Computed values

- Cu6TaNbS8 in P-4m2, tetragonal, (100) face, terminated by half a layer of Cu2S2 over CuTaS2, Cu2S2 and CuNbS2, from the bulk band edges: r2SCAN conduction band minimum below the vacuum level 3.09 eV
- Sc4Pt3Cu in R-3m, rhombohedral: r2SCAN theoretical E_g (with SOC) 0.00 eV
- ZnMn5S8 in F-43m, cubic: HSE06 theoretical band-gap energy 0.00 eV
- NiRuGaAl in F-43m, cubic: r2SCAN real part of the relative permittivity at 633 nm 1.6, imaginary part of the dielectric function at 633 nm 17
- C13H22O2 in Cc, monoclinic: r2SCAN+rVV10 E_above_hull 139 meV per atom, atomisation energy per atom 4.44 eV per atom, density ρ 1.21 g cm⁻³
- LaNiIrSn2 in P4/nmm, tetragonal: r2SCAN formation energy -0.64 eV per atom
- C14H16MnN2O6 in P21/c, monoclinic: r2SCAN+rVV10 rigidity modulus 7.0 GPa, tensile modulus 18.9 GPa, lateral contraction ratio ν 0.34, density ρ 1.69 g cm⁻³, bulk modulus B 16.4 GPa, universal anisotropy factor A_U 1.8
- Mg2Co2P in P4/mbm, tetragonal: r2SCAN formation energy -0.20 eV per atom
- C10H9BrClNO2 in P21, monoclinic: r2SCAN+rVV10 Br quadrupolar coupling magnitude 553 MHz, frequency of the uppermost Br NQR line 278 MHz, main component V_zz of the EFG tensor at Cl 34.6 ×10²¹ V/m², asymmetry parameter of the electric field gradient at Cl 0.01, Cl quadrupolar coupling magnitude 68.3 MHz, frequency of the uppermost Cl NQR line 34.2 MHz
- Fr2NiCl6 in Fm-3m, (110) surface, 3.6 Å film: r2SCAN surface energy 0.15 J/m²
- BaZn2Si2O7 in Cmcm, orthorhombic, T = 300 K: r2SCAN intragrain lattice thermal conductivity along a for a grain size of 100 nm 2.4 W m⁻¹ K⁻¹, lattice thermal conductivity κ_L of an individual 100 nm crystallite along the b axis 1.5 W m⁻¹ K⁻¹, c-axis κ_ph within one 100 nm crystallite 2.2 W m⁻¹ K⁻¹
- Ca2ScF7 in P21/c: r2SCAN first-neighbor distance r(Sc–F) 2.02 Å, first-neighbor distance r(Ca–F) 2.33 Å
- ZnTe in F-43m, cubic: r2SCAN+rVV10 pressure coefficient of the highest-frequency mode 6.0 cm-1/GPa, Gruneisen parameter of the highest phonon mode 1.72, lowest Grüneisen parameter among modes from 50 cm-1 upward 1.72, bulk modulus 52 GPa [measured: bulk modulus 51 GPa]
- YPdCd4 in F-43m, cubic, constrained to the YPdAu4 lattice: HSE06 density of states N(E) averaged over approximately E_F ± 0.2 eV 0.583 states/eV per atom
- Au2HgSiSe4 in I-42m: r2SCAN0 theoretical band-gap energy 0.88 eV
- SrZrPb2O7 in C2, monoclinic: vdW-DF3-opt2 V/N 14.1 Å3/atom